Compound; Symmetry; Case; Method; Result; measured
TaI2Br2; Immm; -; optB86b-vdW; "density 6.09 g/cm³; energy above competing phases -12 meV/atom"; -
Al₃BC; P6₃/mmc, hexagonal; -; r²SCAN; formation energy 0.0 eV/atom; -
La2Mg2BeSi3; Amm2; -; r²SCAN; net magnetic moment 0.0 μB/atom; -
zinc-blende GaP; F-43m; -1% biaxial strain in the (001) plane; PET-OMAD-S+D3(BJ) (machine-learned potential); volume 19 Å³/atom; unstrained GaP (F-43m): volume = 20.24 Å³/atom (diffraction)